GW (G₀W₀@LDA) gives B₂NP in P-4m2 (+1.5% uniaxial strain along [001]) a computed bandgap energy of 1.7 eV.
HSE06 predicts that Na2CuN in Pnma has a computed bandgap energy of 1.8 eV.
r2SCAN+rVV10 gives CaGaSn in P3m1 a computed bandgap energy of 0.0 eV.
DD-RSH-CAM with spin-orbit coupling predicts that thallium fluoride in Pbcm has a computed bandgap energy of 5.1 eV.
In the lab, BN (P63/mmc) shows a band gap of 6.1 eV (h-BN). HSE06 predicts that boron nitride in P6₃/mmc has a computed bandgap energy of 4.8 eV.
HSE06 predicts that KSnN in P63mc has a computed bandgap energy of 2.0 eV.
PBEsol predicts that Ruddlesden-Popper Ba₂ZrO₄ in I4/mmm (+3% uniaxial strain along [110]) has a computed bandgap energy of 2.9 eV.
Measurements on unstrained GeO2 (rutile, P42/mnm) find a band gap of 4.68 eV. PBE predicts that rutile GeO2 in P42/mnm (+1.5% biaxial strain in the (001) plane) has a computed bandgap energy of 1.1 eV.
r²SCAN gives La₂CrMoO₆ in P2₁/c a computed bandgap energy of 1.2 eV.
PBEsol gives Ti₂CuAl in Pmm2 (on the lattice of Ru2CuAl) a computed bandgap energy of 0.0 eV.
HSE06 gives LiScZrO₄ in P2/c a computed bandgap energy of 5.8 eV.
rev-vdW-DF2 gives NaSnN in P6₃mc a computed bandgap energy of 0.9 eV.
HSE06 gives GaNH2 in P3m1 a computed bandgap energy of 4.9 eV.
Measurements on Eu2SiO4 (P21/c) find a band gap of 2.5 eV (295 K, optical absorption edge). r²SCAN predicts that europium orthosilicate in C222₁ has a computed bandgap energy of 0.2 eV.
HSEsol predicts that Al₇Se₁₀ in R32 has a computed bandgap energy of 3.0 eV.
HSEsol gives Ca₃InP₃ in Pnma a computed bandgap energy of 1.6 eV.